First-principles data

C16H16N2O2 (P-1); HSE; calculated min. direct gap: 3.44 eV; bandgap calculated with spin–orbit coupling (SOC): 3.41 eV
WP2 (C2/m); PET-OMAD-S (machine-learned potential); volume per atom: 14 Å3/atom; vs expt.: volume = 14.60 Å³/atom (diffraction)
SrCaAuAs (F-43m); r²SCAN+rVV10; B/G ratio: 1.82; P-wave velocity VP: 3.74 km/s; sound velocity vT (shear mode): 2.10 km/s; average acoustic velocity: 2.34 km/s; ΘD: 238 K; κph,min: 0.51 W/mK
pyrite-type zinc disulfide; vdW-DF2; formation enthalpy: -0.4 eV per atom
vysotskite (PdS) (P42/m); r²SCAN; closest Pd–S contact distance: 2.33 Å
IrAlSr2SbO3 (P4/nmm, #129); r²SCAN; density: 7.26 g cm⁻³; signed distance to the hull of all other phases (positive above): 105 meV per atom; cohesive energy of the solid: 5.46 eV per atom; DOS at the Fermi level: 0.28 per eV per atom
Ag17Sr2 (R-3m, #166); r²SCAN; optical absorption per unit volume of a small spherical particle in water between 400 and 700 nm: 52 μm²/μm³; optical absorption per unit volume of a small spherical particle in water between 700 and 1350 nm: 1.6 μm²/μm³
AgPO3 (P21/c), interstitial O; r²SCAN with HSE06 band edges (remark: further charges may be stable); zero-phonon line energy E_ZPL for capture of an electron by the defect with charge -1: 1.44 eV; E_rel (e⁻ capture at q = -1): 1.14 eV; average phonon energy ⟨ħω⟩ for electron trapping at a defect of charge -1: 64 meV; classical electron capture barrier for charge state -1: 0.02 eV
V2CrSe4S2 (P3m1, #156); r²SCAN+rVV10; D(EF): 0.25 per eV per atom
PdCuO2 (Pmmm, #47); r²SCAN+U; reflectance at 450 nm: 24 %; reflectance at 550 nm: 34 %; reflectance at 633 nm: 35 %; reflectance at 650 nm: 35 %
Ta2Ti2C3Cl2 (P-3m1, #164); LDA; density: 8.10 g cm⁻³; signed distance to the hull of all other phases (positive above): -2 meV per atom; DOS at the Fermi level: 0.35 per eV per atom
strontium metavanadate (C2/m, #12), substitutional lithium impurity at the strontium site (Li_Sr), at the chemical potential limit most favorable to the defect; r²SCAN with HSE06 band edges (remark: further charges may be stable; The perfect crystal gains by a distortion that a defect or a carrier set off in another calculation, so it is probably unstable at 0 K, and these numbers are for the undistorted form); E_form at the VBM (q = +2): -1.46 eV; E_form at the VBM (q = +1): -0.12 eV; E_form at the VBM (q = 0): 1.63 eV; E_form at the VBM (q = -1): 2.58 eV
ThMgK2Te4 (P2/m, #10); r²SCAN+rVV10; K 3p PDOS per atom integrated over occupied states: 6.0; occupied K 3p band centre relative to the VBM: -13.62 eV; Th 6d PDOS per atom integrated over occupied states: 2.4; Th 5f PDOS per atom integrated over occupied states: 0.6; occupied Th 5f band centre relative to the VBM: -0.92 eV; Te 5s PDOS per atom integrated over occupied states: 1.8
C10H18MnN2O8 (P21/c, #14); r²SCAN+rVV10; average Bader charge of N: -1.31 e; average Bader charge of H: 0.20 e; average Bader charge of Mn: 1.60 e; average Bader charge of C: 0.77 e; average Bader charge of O: -1.28 e
manganese(II) molybdate (Cmcm, #63); r²SCAN+U; electron effective mass mn* (density of states): 14 m0; effective DOS Nc (T = 300 K): 1.2e+21 cm^-3; energy separation to the next conduction band of the same spin: 0.00 eV; hole effective mass mh*: 3.0 m0; mdh*: 4.0 m0; Nv at 300 K: 2e+20 cm^-3
amorphous Si51B25Zr24 oxynitride with 24% N; r²SCAN+rVV10 (remark: a learned potential made the glass); density: 3.168 g cm⁻³; E-modulus: 96.794 GPa; mean cationic coordination number ⟨CN⟩: 4.217; average distance between bonded atoms: 1.777 Å; ΔEf: -2.512 eV per atom
Al2Zn3Mg2(100) slab (C2/m, #12), 9.1 Å thick film; HSE; near-Fermi-level density of states (DOS, window half-width ≈ 0.2 eV): 0.228 states/eV per atom
NASICON-type LTP, hole transport; HSE06 + SOC; thermopower S with 1e+18 carriers/cm³ at 900 K: 730 μV/K; thermopower S with 1e+19 carriers/cm³ at 900 K: 532 μV/K; thermopower S with 1e+20 carriers/cm³ at 900 K: 334 μV/K; thermopower S with 1e+21 carriers/cm³ at 900 K: 143 μV/K
Rh3La4Ge (Pmm2, #25); r²SCAN; Vzz(Ge): -5.23 ×10²¹ V/m²; quadrupole asymmetry parameter for germanium: 0.21; unsigned quadrupole coupling constant (QCC) of Ge: 24.8 MHz; highest-frequency Ge NQR line: 4.11 MHz
Al13Pd2 (P-1, #2); r²SCAN; (ρλ)_max (worst transport axis): 13.1 ×10⁻¹⁶ Ω m²
amorphous (ZnO)0.675(Ga2O3)0.325; r²SCAN+rVV10 (remark: a learned potential made the glass); density: 5.32 g cm⁻³
ordered Mg0.25Zn0.75Se0.5Te0.5 (Cmm2, #35); GGA-PBEsol; calculated smallest direct gap: 1.027 eV
PtCaGe (P21/c, #14); r²SCAN; volume per atom: 21 Å3/atom; vs expt.: PtCaGe (Pnma): volume = 19.59 Å³/atom (diffraction)
HgZr4P6O24 (R-3, #148); r²SCAN; calculated min. direct gap: 3.01 eV; bandgap calculated with spin–orbit coupling (SOC): 3.02 eV